Simulation summary

Formula  Symmetry  Case  Method  Result  expt.
trigonal BaBi2O6  P-31m, no. 162  substitutional Sn impurity at the Bi site (SnBi)  r²SCAN with HSE06 band edges  unpaired electrons (charge +2) 1; unpaired electrons (charge 0) 1; unpaired electrons (charge -1) 0.00  -
cubic InNbO4  F-43m, no. 216  -  DFT-PBEsol  volume 29.3 Å³/atom  InNbO4 (P2/c): volume = 11.96 Å³/atom (diffraction)